DFT results

| compound | symmetry | system | functional | result | measured |
|---|---|---|---|---|---|
| Cu$_4$Sr$_2$Zn$_5$ | Fmmm | - | r²SCAN | magnetization M 0.00 Bohr magnetons per atom | - |
| Ge$_3$Sn | P$\bar{4}$m2 | - | r²SCAN | magnetization M 0.00 Bohr magnetons per atom | - |
| LaSnTi$_2$ | Cmcm | - | r²SCAN | bulk modulus 72 GPa | - |
| HfS$_3$Sn | Pnma | - | r2SCAN+rVV10 | bulk modulus 33 GPa | - |
| IO$_2$Pa | Cmcm | - | r2SCAN+rVV10 | conduction-band effective mass along c 8.7 m₀; electron mass parallel to the a-axis 13 m₀ | - |
| Br$_6$INp | C2/m | - | r2SCAN+rVV10 | hole eff. mass (8° from c) 4.9 m₀; m$_h$* (∥ b) 5.4 m₀; hole effective mass at 8 degrees from the direction perpendicular to the bc plane 31 m₀ | - |
| Zr3Be2B4 | C2/m | - | r²SCAN | electronic DOS at the Fermi energy 0.29 per eV per atom | - |
| Rh$_2$Ta | I4$_1$/amd | - | r²SCAN | electronic DOS at the Fermi energy 0.47 per eV per atom | - |
| Sr3Ca7Au4 | C2/m | - | r²SCAN | electronic DOS at the Fermi energy 0.80 per eV per atom | - |
| N$_{14}$P$_8$Sr | Cmcm | - | r²SCAN | Frohlich constant for electrons 2.02; electron polaron binding energy 168 meV; electron effective mass including polaronic renormalisation 1.5 m₀; averaged LO-phonon energy E$_{LO}$ 80 meV | - |
| CoHf$_5$Ru$_4$ | P4/mmm | - | PET-OMat-S (machine-learned potential) | lowest zone-centre optic mode frequency (negative when imaginary) 44.69 cm^-1 | - |
| AlAuTe$_2$ | Ibam | - | r2SCAN with spin–orbit coupling | Seebeck coefficient at zero doping and 600 K with 1/τ(E) ∝ DOS(E) -601 μV K⁻¹; Seebeck coefficient at zero doping and 900 K with 1/τ(E) ∝ DOS(E) -434 μV K⁻¹ | - |
| monoclinic Cu$_2$S$_3$Si | - | - | HSE06 | calculated energy band gap 2.46 eV | band gap = 2.56 eV (powder) |
| skutterudite EuP₁₂Ru₄ | - | recoil-free γ-ray resonance absorption by ruthenium-99 | r²SCAN | Ru isomer shift δ (vs. Ru metal) -0.22 mm/s; Ru quadrupole interaction eQV_zz 0.67 mm/s; main component V$_{zz}$ of the EFG tensor at Ru 8.66 ×10²¹ V/m²; Ru quadrupolar asymmetry parameter η$_Q$ 0.00 | - |
| C$_9$H$_{13}$NOS$_2$ | P2$_1$/m | - | r2SCAN+rVV10 | hole effective mass along the a axis 7.4 m₀; m$_h$* (∥ b) 9.3 m₀ | - |
| Mo$_5$Nb$_7$ | Cmmm | - | r²SCAN | calculated energy band gap 0.00 eV | - |